Computed values

We ran r2SCAN+rVV10 on Ge3AsP2 (C2/m) and found that its stiffness coefficient c46 is 18.6 GPa.
When monolayer WSe2/Ru (0001) is calculated with r2SCAN+rVV10, the unrelaxed interfacial cleavage energy is 1.289 J/m^2, the vertical distance between the monolayer and the surface is 2.451 Å, the contact work function is 5.078 eV and the change in vacuum level upon adsorption of the 2D material is -0.785 eV.
When PtAsTe4 (C2/m) is calculated with r2SCAN+rVV10, the DOS at EF is 0.40 per eV per atom.
When NiAuAl4 (P4/mmm) is calculated with r2SCAN meta-GGA, the atomic volume is 16.5 A^3/atom.
When Ti6CN5 (P-6m2) is calculated with DFT (PBEsol), the lowest optical phonon frequency at Γ (imaginary shown as negative) is 53.57 cm⁻¹.
We ran r2SCAN meta-GGA on YPt2Ge2 (I4/mmm) and found that its lowest optical phonon frequency at Γ (imaginary shown as negative) is -46.54 cm⁻¹.
We ran DFT-LDA on Rb9BaCu2Sb4 (P1) (far pair) and found that its largest atomic spin magnetic moment is 0.000 Bohr magnetons.
We ran HSE06 hybrid DFT on Ruddlesden-Popper Ba2SnO4 (I4/mmm) and found that its calculated lowest direct bandgap is 4.790 eV.
We ran r2SCAN meta-GGA on La3Ir4P4 (Immm) and found that its atomic volume is 18.7 A^3/atom.
When poly(triazine imide) (C2HN3) (P6_3/mcm) is calculated with r2SCAN+rVV10, the enthalpy of formation is -0.02 eV/atom.
When Sr2SnGeTe4 (P2/m) is calculated with r2SCAN+rVV10, the bulk modulus B0 is 42 GPa.
We ran r2SCAN meta-GGA on V2CrPd (P4/mmm) and found that its principal component of the electric field gradient at the vanadium site is 1.33 ×10²¹ V/m², its quadrupole asymmetry parameter for vanadium is 0.00, its absolute value of eQV_zz/h at the vanadium nucleus is 1.68 MHz, its highest V NQR frequency is 0.359 MHz, its principal component of the electric field gradient at the chromium site is 2.26 ×10²¹ V/m² and its quadrupole asymmetry parameter for chromium is 0.00.
We ran HSE06 hybrid DFT on interstitial Cu (Cu_i) in non-crystalline Al2HfO5 (site average) (remark: this method failed its lab check; a learned potential made the glass; only 3 of 6 sites gave a value) and found that its effective U for charge state +1 is 2.82 eV and its effective U for charge state 0 is -0.73 eV.
When CeTe2Br2 (C2/m) is calculated with r2SCAN+rVV10, the mean energy of the filled tellurium 5p states measured from the valence band edge is -2.24 eV, the Br 4p electron count per atom (filled states) is 5.3 and the mean energy of the filled bromine 4p states measured from the valence band edge is -2.88 eV.
When La2FeGaO6 (P2_1/c) is calculated with r2SCAN+U and HSE06, the total (electronic + ionic) dielectric constant is 29.3.
We ran DFT (PBEsol) on Se-site Sb (Sb_Se) (site 1 of 5) in Mg2Cd3Se5 (Cm) (site fraction 1/15) (remark: doubtful) and found that its total spin moment per cell is 0.181 Bohr magnetons and its largest atomic spin magnetic moment is 0.044 Bohr magnetons.
When Ir2Au3 (R-3m) is calculated with r2SCAN meta-GGA, the crystal density is 20.03 g cm⁻³, the decomposition energy ΔEd (compound minus competing phases) is 163 meV per atom, the E_coh per atom is 4.74 eV/atom and the total DOS at the Fermi energy is 0.68 per eV per atom.
When 2H-tungsten diselenide is calculated with r2SCAN+rVV10, the mean CLTE (1000 K) is 8.0 ppm/K and the mean CLTE (1300 K) is 8.0 ppm/K.
We ran r2SCAN meta-GGA on the Sc4TeSe (001) surface (P2_1/m) (Te-terminated, with Sc beneath) and found that its mean in-plane tensile surface stress is 0.1 N/m.
When FeSnSbO6 (P4_2nm) is calculated with r2SCAN+U, the Curie–Weiss θ is -72 K.
We ran r2SCAN+rVV10 shifted to the HSE06 gap on RbNa2SbS4 (I-42m) and found that its refractive index n (λ → ∞) is 1.99, its high-frequency dielectric constant is 3.94, its optical constant n at 589 nm is 2.06, its double refraction at long wavelengths is 0.033, its birefringence at a wavelength of 589 nm is 0.036 and its Abbe number Vd is 17.
We ran r2SCAN+rVV10 on ScSi (010) grown on Cu3NbS4 (110) (remark: this method failed a lab check: work of separation) and found that its work of separation per unit area is 1.30 J/m^2.
When a neutral vacant N site (Va_N) (site 2 of 3) in In6N5As (Cm) (vs. pure elements, 36 atoms/cell) is calculated with r2SCAN meta-GGA, the energy of formation is 1.25 eV.
When a random alloy of Bi0.25Sb0.75O2 (C2/c) is calculated with r2SCAN meta-GGA, the average first-neighbour Bi–O interatomic distance is 2.16 Å and the average first-neighbour Sb–O interatomic distance is 2.04 Å.
When Cs2KCo(CN)6 (P2_1/c) is calculated with r2SCAN meta-GGA, the stiffness coefficient c44 is 5.9 GPa, the stiffness coefficient c55 is 4.3 GPa, the stiffness coefficient c66 is 8.4 GPa, the stiffness coefficient c15 is 0.0 GPa, the stiffness coefficient c25 is -0.2 GPa and the stiffness coefficient c35 is 1.6 GPa.
When CdIn2SnO6 (R3) is calculated with DFT (PBEsol), the calculated energy band gap is 0.90 eV.
We ran r2SCAN meta-GGA on SrPd4Zn8 (I4/mmm) and found that its unscreened intraband plasma energy is 6.01 eV, its lowest bare plasma energy over all polarisations is 4.14 eV, its lowest plasmon excitation energy is 10.98 eV, its plasmonic quality factor −ε1/ε2 at 633 nm is 1.3, its solar-weighted absorptance of an optically thick sample is 27 % and its visible transmittance T_vis at a film thickness of 10 nm is 41 %.
We ran r2SCAN+rVV10 on Nb3W2Mo2 (R-3m) and found that its N(E) within ~0.2 eV of EF is 0.502 states/eV per atom.
We ran r2SCAN meta-GGA on Ti3Fe2Pd (P4/mmm) and found that its enthalpy of formation is -0.34 eV/atom.
We ran PET-OMAD-S (machine-learned potential) on CaMg2La (Fm-3m) and found that its Hill-averaged shear modulus GH is 17.79 GPa, its Hill-averaged Young's modulus is 44.62 GPa, its elastic constant C11 is 41.62 GPa, its elastic constant C12 is 24.61 GPa, its elastic constant C44 is 28.99 GPa and its VRH Poisson's ratio is 0.254.
We ran r2SCAN with HSE06 band edges on RhO2 on Si(111) (remark: this method failed its lab check) and found that its n-type SBH is 0.42 eV and its p-type SBH is 0.70 eV.
Measurements on MnSi (P213) find a saturation moment per atom of 0.2 μB (cubic B20, single crystal, SQUID magnetometry). We ran HSEsol on B20 manganese monosilicide (P2_13) (remark: in its own antiferromagnetic order) and found that its net magnetic moment μ is 0.00 Bohr magnetons per atom.